Calculated properties

r2SCAN meta-GGA predicts that Li4TiGe3B4O16 [P2] has a formation energy of -2.40 eV per atom.
r2SCAN meta-GGA gives LaAuGe [P63mc] a formation energy of -0.98 eV per atom.
r2SCAN meta-GGA gives CaTiN2 [P6_3/mmc] a formation energy of -1.59 eV per atom.
PET-OMAD-S (machine-learned potential) gives Sr4Te3S [Pm-3m] a formation energy of -1.79 eV per atom.
r²SCAN+rVV10 gives BaAu2S2 [I4/mmm] (remark: doubtful: it includes the strain energy of another functional's geometry) a formation energy of -0.81 eV per atom.
HSEsol gives aluminum selenide [Cmc2_1] a formation energy of -0.99 eV per atom. Measurements on Al2Se3 (phase not stated) find a formation enthalpy of -135 kcal/mol (298 K).
DFT (PBEsol) gives VCr5Co4 [P4/mmm] a formation energy of 0.15 eV per atom.
r²SCAN+rVV10 gives Ba4ThSb2Se3 [R3m] a formation energy of -1.90 eV per atom.
r2SCAN meta-GGA predicts that Ba5Ca [P6_3/mmc] has a formation energy of 0.00 eV per atom.
r2SCAN meta-GGA predicts that Sr3H5 [P6_3/mcm] has a formation energy of -0.55 eV per atom.
r2SCAN meta-GGA gives Mn4Ru2TlTe2 [I4/mmm] a formation energy of -0.27 eV per atom.
r²SCANh gives RaPbSe2 [R-3m] a formation energy of -1.45 eV per atom.
r²SCAN+U predicts that Fe(SO4)F [C2/c] has a formation energy of -1.81 eV per atom.
r2SCAN meta-GGA predicts that MgV7O8 [Fm-3m] has a formation energy of -2.30 eV per atom.
r²SCAN+U predicts that BaFe4O7 [Pm] has a formation energy of -1.86 eV per atom.
r²SCAN+rVV10 predicts that LaBi3S6 [P2_1/m] has a formation energy of -0.96 eV per atom.
r2SCAN meta-GGA predicts that SnSi4Ge5 [Cm] (remark: doubtful: it includes the strain energy of another functional's geometry) has a formation energy of 0.05 eV per atom.
HSE06 hybrid DFT gives CuAlGeSe4 [I-4] a formation energy of -0.60 eV per atom.
r²SCAN+U gives epsilon-vanadyl phosphate [Cc] a formation energy of -2.40 eV per atom. In experiments on VO(PO4) (phase not stated), the formation enthalpy is -1658.5 kJ/mol (298 K).
MACE-MPA-0 (machine-learned potential) predicts that Sr2ZrHfO6 [P4/mcc] has a formation energy of -3.47 eV per atom.
r²SCAN+rVV10 predicts that NaRu2O4 [P-1] has a formation energy of -1.27 eV per atom.
r2SCAN meta-GGA predicts that TiPd3 [P6_3/mmc] has a formation energy of -0.64 eV per atom.
r2SCAN meta-GGA predicts that Sc5Ga3 [Cmmm] has a formation energy of -0.49 eV per atom. As measured, Sc5Ga3 (P63/mcm) has a formation enthalpy of -475.2 kJ/mol (powder, 298 K, direct synthesis calorimetry).
DFT (PBE) predicts that ScZrGe2 [Amm2] has a formation energy of -0.82 eV per atom.